With r2SCAN shifted to the HSE06 gap, we obtain for CaPdF4 in I-4m2 a RI (long-wavelength limit) of 1.62, an optical dielectric constant of 2.63, a n(589 nm) of 1.64, a long-wavelength birefringence of 0.131, a birefringence at 589 nm of 0.139 and an Abbe number of 37.

Calculations on GeO2 in R32 with r2SCAN shifted to the HSE06 gap yield a RI (long-wavelength limit) of 1.51, an optical dielectric constant of 2.29, a n(589 nm) of 1.53, a long-wavelength birefringence of 0.010, a birefringence at 589 nm of 0.009 and an Abbe number of 51. When GeO2 (P42/mnm) is measured, the electronic permittivity is 4.4 (along c). When GeO2 (amorphous) is measured, the refractive index is 1.607 (at 589 nm). When GeO2 (hexagonal, P3121) is measured, the size of the birefringence is 0.04.

Calculations on TlPbMnCl6 in P1 with r2SCAN+U+rVV10 shifted to the HSE06 gap yield a RI (long-wavelength limit) of 2.14, an optical dielectric constant of 4.58, a n(589 nm) of 2.35, a long-wavelength birefringence of 0.213, a birefringence at 589 nm of 0.606 and a lowest photon energy with direct absorption coefficient α_dir ≥ 1 μm⁻¹ of 1.77 eV.

With r2SCAN+rVV10 shifted to the HSE06 gap, we obtain for C8H12CoN2O4S in Pmc21 a RI (long-wavelength limit) of 1.63, an optical dielectric constant of 2.66, a n(589 nm) of 1.65, a long-wavelength birefringence of 0.073, a birefringence at 589 nm of 0.077 and an Abbe number of 61.

With r2SCAN shifted to the HSE06 gap, we obtain for Tl2CuF8 in C2/m a RI (long-wavelength limit) of 1.71, an optical dielectric constant of 2.91, a n(589 nm) of 1.75, a long-wavelength birefringence of 0.063, a birefringence at 589 nm of 0.082 and a lowest photon energy with direct absorption coefficient α_dir ≥ 1 μm⁻¹ of 2.97 eV.

With r2SCAN shifted to the HSE06 gap, we obtain for KCa2AtO6 in R3 a RI (long-wavelength limit) of 1.85, an optical dielectric constant of 3.41, a n(589 nm) of 1.90, a long-wavelength birefringence of 0.013, a birefringence at 589 nm of 0.013 and an Abbe number of 17.

Calculations on MgMn2S4 in P2/m with r2SCAN shifted to the HSE06 gap yield a RI (long-wavelength limit) of 3.20, an optical dielectric constant of 10.2, a n(589 nm) of 3.51, a long-wavelength birefringence of 0.484, a birefringence at 589 nm of 0.955 and a lowest photon energy with direct absorption coefficient α_dir ≥ 1 μm⁻¹ of 1.48 eV.

Calculations on Na2BaTi2Si4O14 in Ima2 with r2SCAN shifted to the HSE06 gap yield a RI (long-wavelength limit) of 1.73, an optical dielectric constant of 2.99, a n(589 nm) of 1.75, a long-wavelength birefringence of 0.096, a birefringence at 589 nm of 0.104 and an Abbe number of 42. Experiment gives it a refractive index of 1.727 (batisite, at 589 nm, least principal value).

Calculations on Rb2LiAmCl6 in Fm-3m with r2SCAN+rVV10 shifted to the HSE06 gap yield a RI (long-wavelength limit) of 1.65, an optical dielectric constant of 2.74, a n(589 nm) of 1.68, an Abbe number of 37, a lowest photon energy with direct absorption coefficient α_dir ≥ 1 μm⁻¹ of 3.10 eV and a calculated absorption onset energy minus bandgap of 0.12 eV.

With r2SCAN+rVV10 shifted to the HSE06 gap, we obtain for CAs2O5 in P1 a RI (long-wavelength limit) of 1.82, an optical dielectric constant of 3.31, a n(589 nm) of 1.85, a long-wavelength birefringence of 0.156, a birefringence at 589 nm of 0.166 and an Abbe number of 36.

Calculations on PrTmS3 in P21/m with r2SCAN shifted to the HSE06 gap yield a RI (long-wavelength limit) of 2.57, an optical dielectric constant of 6.62, a n(589 nm) of 2.77, a long-wavelength birefringence of 0.020, a birefringence at 589 nm of 0.035 and a lowest photon energy with direct absorption coefficient α_dir ≥ 1 μm⁻¹ of 2.26 eV.

With r2SCAN shifted to the HSE06 gap, we obtain for Rb3K3HgF8 in R-3m a RI (long-wavelength limit) of 1.43, an optical dielectric constant of 2.06, a n(589 nm) of 1.44, a long-wavelength birefringence of 0.001, a birefringence at 589 nm of 0.001 and an Abbe number of 65.